DFT results

ordered Sn$_{0.5}$Ge$_{0.25}$Si$_{0.25}$ (No. 8)
functional: GGA-PBEsol
formation energy: 0.15 eV/atom

NbSiC$_{2}$ (No. 156)
functional: r²SCAN
formation energy: -0.01 eV/atom

Nb$_{4}$CuTe$_{8}$ (No. 216)
functional: mBEEF
remark: doubtful: it includes the strain energy of another functional's geometry
formation energy: -0.38 eV/atom

LaIn2Bi3 (Cmmm)
functional: r2SCAN+rVV10
formation energy: -0.33 eV/atom

Ni$_{5}$CoTe$_{12}$ (No. 12)
functional: r2SCAN+rVV10
formation energy: -0.23 eV/atom

Cu2Sb2S5 (C2/m)
functional: r2SCAN+rVV10
formation energy: -0.21 eV/atom

BaHfBi$_{2}$ (No. 166)
functional: r2SCAN+rVV10
formation energy: -0.68 eV/atom

SrCaCd$_{2}$Pb$_{2}$ (No. 156)
functional: r²SCAN
formation energy: -0.54 eV/atom

Cu$_{15}$Au$_{4}$Ge (No. 123)
functional: r²SCAN
formation energy: -0.02 eV/atom

ZnSnSb$_{1.5}$P$_{0.5}$ (No. 122), randomly mixed alloy
functional: r2SCAN+rVV10
formation energy: -0.10 eV/atom

Sc5Ga3 (P63/mcm)
functional: MACE-MPA-0 (a learned potential that was trained on PBE), at its own relaxed structure and not DFT's
formation energy: -0.54 eV/atom
experimental value: formation enthalpy -475 kJ/mol (by high-temperature direct synthesis calorimetry)

Th$_{2}$MnCoC$_{2}$H$_{2}$ (No. 136)
functional: r²SCAN
formation energy: -0.35 eV/atom

Be$_{2}$Cd$_{3}$SSe$_{4}$ (No. 44)
functional: r²SCAN
formation energy: -0.79 eV/atom

BiCdO$_{2}$Br (No. 38)
functional: r2SCAN+D4
formation energy: -1.29 eV/atom

V$_{4}$WRu (No. 65)
functional: r²SCAN
formation energy: -0.26 eV/atom

Pd$_{2}$AuSn$_{4}$ (No. 166)
functional: HSE
remark: doubtful: it includes the strain energy of another functional's geometry
formation energy: -0.42 eV/atom

RbYTe$_{2}$ (No. 166)
functional: r²SCAN
formation energy: -1.68 eV/atom

LiMnRuO$_{6}$ (No. 5)
functional: r²SCAN
formation energy: -1.34 eV/atom

B3AsSe2 (R3m)
functional: r2SCAN+rVV10
formation energy: -0.15 eV/atom

α-Ta2C (P-3m1)
functional: r2SCAN+rVV10
formation energy: -0.72 eV/atom
experimental value: formation enthalpy -210 kJ/mol (298.15 K)

LiLa$_{2}$TaS$_{4}$O$_{2}$ (No. 1)
functional: MACE-MPA-0 (machine-learned potential)
formation energy: -2.19 eV/atom

La$_{10}$Ag$_{8}$ZnCu (No. 139)
functional: HSE
remark: doubtful: it includes the strain energy of another functional's geometry
formation energy: -0.27 eV/atom

Hf$_{2}$AuZn$_{6}$ (No. 164)
functional: r²SCAN
formation energy: -0.20 eV/atom

BaCuSbTe$_{3}$ (No. 11)
functional: r2SCAN+rVV10
formation energy: -0.74 eV/atom

Rb$_{2}$CaZnF$_{6}$ (No. 225)
functional: r²SCAN
formation energy: -3.28 eV/atom

Li$_{2}$SiTe$_{3}$ (No. 9)
functional: DFT-LDA
remark: doubtful: it includes the strain energy of another functional's geometry
formation energy: -0.50 eV/atom

MgHg$_{2}$Se$_{3}$ (No. 44)
functional: r2SCAN+rVV10
formation energy: -0.62 eV/atom

CsLiY$_{2}$O$_{4}$ (No. 63)
functional: r²SCAN
formation energy: -3.03 eV/atom

Li2Ti2Te3 (P63/mmc)
functional: r²SCAN
formation energy: -0.87 eV/atom

tetragonal BeAg₂SnS₄ (No. 121)
functional: HSE
remark: doubtful: it includes the strain energy of another functional's geometry
formation energy: -0.49 eV/atom

MgHfZr2N4 (P4/mmm)
functional: r²SCAN
formation energy: -1.82 eV/atom

W$_{4}$Se$_{5}$STe$_{2}$ (No. 1)
functional: DFT-LDA
remark: doubtful: it includes the strain energy of another functional's geometry
formation energy: -0.51 eV/atom